{"formula": "Ag5Al7", "sg": "Pm", "xc": "r2SCAN meta-GGA", "bare plasma frequency ω_pl [eV]": 6.72, "r.m.s. Fermi speed [×10⁵ m/s]": 9.48, "electrical resistivity times electron MFP [×10⁻¹⁶ Ω m²]": 10.9, "minimum unscreened plasma frequency [eV]": 5.71, "max. plasma freq. [eV]": 7.78, "figure of merit ρλ along the optimal transport axis [×10⁻¹⁶ Ω m²]": 8.46}
{"formula": "V2NiPd", "sg": "P4/mmm", "xc": "r2SCAN meta-GGA", "remark": "With all its spins parallel, the crystal lies 33 meV per spin above this order in r2SCAN, which is far less than in the model. So its spins don't follow the model, and none of these values can be relied on", "Neel temperature [K]": 240, "mean-field ordering temperature [K]": 347, "Weiss constant θ [K]": -199, "bandwidth of spin-wave excitations [meV]": 135, "highest magnon speed [km/s]": 27, "spin-wave velocity along the slowest direction [km/s]": 22}
{"formula": "Co4SnSb12", "sg": "Im-3", "case": "neutral Sb-on-Co antisite, 34-atom cell, from the pure elements", "xc": "PET-OMat-S (machine-learned potential)", "ΔE_f [eV]": 2.78}
{"formula": "cubic GaAs(110) with a rock-salt CdO(100) overlayer", "xc": "r2SCAN+rVV10", "work of interfacial separation [J m-2]": 0.707, "shortest interfacial contact distance [Å]": 1.86}
{"formula": "MnGaAl", "sg": "P42/mmc", "case": "neutral Mn_Al, 24-atom cell", "xc": "PBEsol+DMFT", "largest long-lived d-shell local moment in the paramagnetic state [Bohr magnetons]": 3.641, "largest equal-time local magnetic moment of any d shell [Bohr magnetons]": 3.775}
{"formula": "Sr2Zr7O16", "sg": "R-3", "case": "Zr_i", "xc": "r2SCAN with HSE06 band edges", "remark": "further charges may be stable", "(4+/3+) thermodynamic transition level above the valence band edge [eV]": 3.59, "(4+/3+) thermodynamic transition level below the conduction band edge [eV]": 2.08, "(3+/2+) thermodynamic transition level above the valence band edge [eV]": 3.64, "(3+/2+) thermodynamic transition level below the conduction band edge [eV]": 2.03, "(2+/1+) thermodynamic transition level above the valence band edge [eV]": 4.17, "(2+/1+) thermodynamic transition level below the conduction band edge [eV]": 1.50}
{"formula": "AgCoS2", "sg": "R-3m", "xc": "r2SCAN meta-GGA", "lattice vibrational free energy at 50 K [meV per atom]": 45, "lattice vibrational free energy at 100 K [meV per atom]": 41, "lattice vibrational free energy at 200 K [meV per atom]": 25, "lattice vibrational free energy at 298 K [meV per atom]": 1, "lattice vibrational free energy at 600 K [meV per atom]": -115, "lattice vibrational free energy at 1000 K [meV per atom]": -327}
{"formula": "Co4AlGe3", "sg": "R3", "xc": "DFT (PBEsol)", "volume per atom [Å³/atom]": 11.8}
{"formula": "Cu(001) on MgO(001) (rock salt structure)", "xc": "r2SCAN+rVV10", "metal–substrate distance [Å]": 2.56}
{"formula": "La2Fe3Ni", "sg": "R-3m", "xc": "r2SCAN meta-GGA", "Fermi-level density of states [per eV per atom]": 1.11}
{"formula": "Ba6P3N", "sg": "R-3", "xc": "r2SCAN+rVV10", "m_h* (ab plane) [m_0]": 11, "c-axis hole mass m_h,c [m_0]": 18}
{"formula": "phosphorus", "sg": "P2/m", "xc": "r2SCAN+rVV10", "formation energy from the elements [eV per atom]": 0.01, "observed": "P (red, triclinic): formation enthalpy = -17.6 kJ/mol (298 K)"}
{"formula": "cobalt pyrophosphate", "sg": "P21/c", "xc": "r2SCAN+U", "volume per atom [Å³/atom]": 10.8, "observed": "volume = 10.99 Å³/atom (173 K, diffraction)"}
{"formula": "TiPtO4", "sg": "Imm2", "xc": "SCAN+rVV10", "formation energy from the elements [eV per atom]": -2.11}
{"formula": "dititanium oxide", "sg": "Cmcm", "xc": "r2SCAN meta-GGA", "magnetization M [μB per atom]": 0.00}
{"formula": "Nb2Co3Ga", "sg": "P63/mmc", "xc": "r2SCAN meta-GGA", "mean Bader charge on niobium atoms [e]": 0.85, "mean Bader charge on cobalt atoms [e]": -0.42, "mean Bader charge on gallium atoms [e]": -0.43}
{"formula": "Cu3TaSe2S2", "sg": "Cmm2", "xc": "r2SCAN meta-GGA", "electric field gradient V_zz at S [×10²¹ V/m²]": -4.46, "EFG asymmetry parameter η at the S site": 0.09, "magnitude of e²qQ/h at the S site [MHz]": 7.48, "frequency of the uppermost S NQR line [MHz]": 3.75}
{"formula": "CdTiSO6", "sg": "P-31c", "xc": "PET-MAD-S 1.6 (machine-learned potential)", "remark": "without LO-TO splitting", "highest-frequency Γ mode without LO–TO splitting [1/cm]": 854}
{"formula": "Cu5AlGe", "sg": "P4/mmm", "xc": "r2SCAN meta-GGA", "volume-normalized absorption cross section of a small nanosphere in water (400–700 nm) [μm²/μm³]": 26, "volume-normalized absorption cross section of a small nanosphere in water (700–1350 nm) [μm²/μm³]": 2.0}
{"formula": "TaNi4Zn3", "sg": "P4/mmm", "xc": "r2SCAN meta-GGA", "mean Bader charge on tantalum atoms [e]": 0.87, "mean Bader charge on nickel atoms [e]": -0.38, "mean Bader charge on zinc atoms [e]": 0.22}
{"formula": "Ca2Co2As2N", "sg": "C2/m", "xc": "r2SCAN meta-GGA", "bare plasma frequency ω_pl [eV]": 1.77, "r.m.s. Fermi speed [×10⁵ m/s]": 2.29, "electrical resistivity times electron MFP [×10⁻¹⁶ Ω m²]": 38.8, "minimum unscreened plasma frequency [eV]": 1.49, "max. plasma freq. [eV]": 2.15, "figure of merit ρλ along the optimal transport axis [×10⁻¹⁶ Ω m²]": 26.7}
{"formula": "L12 MnNi3", "case": "+1% uniaxial strain along [001]", "xc": "PBEsol+DMFT", "largest long-lived d-shell local moment in the paramagnetic state [Bohr magnetons]": 3.445, "largest equal-time local magnetic moment of any d shell [Bohr magnetons]": 3.624}
{"formula": "α-FeP4", "sg": "P21/c", "case": "(001) surface, ending in 2 P over Fe, from the bulk band edges", "xc": "r2SCAN meta-GGA", "surface electron affinity χ [eV]": 4.08}
{"formula": "CsCuUTeSe2", "sg": "Cmcm", "xc": "r2SCAN+rVV10", "D_calc [g/cm^3]": 6.24, "energy relative to the most stable decomposition products [meV per atom]": 19, "cohesive energy (E_coh) [eV per atom]": 4.34}
{"formula": "a-Al2O3-MgO-ZrO2 (molar ratio 66.7:23.3:10)", "xc": "r2SCAN+rVV10", "remark": "a learned potential made the glass; this method failed its lab check; its conductivities tend to be low", "Allen–Feldman thermal conductivity κ_AF at 300 K [W/m-K]": 1.42, "thermal diffusivity coefficient at 300 K [mm²/s]": 0.574}
{"formula": "LaH2I", "sg": "P-3m1", "xc": "HSE06 hybrid DFT", "calculated electronic band gap of a single layer [eV]": 3.04}
{"formula": "CaVTeO6", "sg": "P-31c", "xc": "r2SCAN meta-GGA", "m_h* (ab plane) [m_0]": 14, "c-axis hole mass m_h,c [m_0]": 20}
{"formula": "WPt6In", "sg": "P4/mmm", "xc": "r2SCAN meta-GGA", "bare plasma frequency ω_pl [eV]": 3.15, "r.m.s. Fermi speed [×10⁵ m/s]": 3.54, "electrical resistivity times electron MFP [×10⁻¹⁶ Ω m²]": 19.5, "minimum unscreened plasma frequency [eV]": 2.57, "max. plasma freq. [eV]": 3.41, "figure of merit ρλ along the optimal transport axis [×10⁻¹⁶ Ω m²]": 16.9}
{"formula": "Sc4GeSiN2", "sg": "P-6m2", "xc": "r2SCAN meta-GGA", "bare plasma frequency ω_pl [eV]": 3.98, "r.m.s. Fermi speed [×10⁵ m/s]": 5.91, "electrical resistivity times electron MFP [×10⁻¹⁶ Ω m²]": 19.4, "minimum unscreened plasma frequency [eV]": 1.64, "max. plasma freq. [eV]": 4.74, "figure of merit ρλ along the optimal transport axis [×10⁻¹⁶ Ω m²]": 13.9}
{"formula": "a-Te45Se35P15Ge5", "xc": "r2SCAN+rVV10", "remark": "a learned potential made the glass", "harmonic specific heat at 500 K [J/(g K)]": 0.262, "harmonic specific heat at 600 K [J/(g K)]": 0.263}
{"formula": "Rh3Ga", "sg": "Imm2", "xc": "r2SCAN meta-GGA", "Rh–Ga nearest-neighbor distance [Å]": 2.62, "d_NN(Rh–Rh) [Å]": 2.64}
{"formula": "KZn4AsP2", "sg": "R-3m", "xc": "r2SCAN meta-GGA", "m_h* (ab plane) [m_0]": 0.37, "c-axis hole mass m_h,c [m_0]": 4.6}